Simulation summary

r²SCAN run on LiCd2InSe4 [Cm, #8] finished: cell volume per atom = 27.6 Å³ per atom
HSE run on K2CdCl2Br2 [I4/mmm] finished: cell volume per atom = 32.4 Å³ per atom
r²SCAN run on Ca4Pt4AlCd [Pmmn, #59], 2 + 2 superlattice finished: cell volume per atom = 21.9 Å³ per atom
r²SCAN+U run on MnSiO3 [P21/c] finished: cell volume per atom = 11.5 Å³ per atom; vs measured: volume 11.39 Å³/atom (diffraction)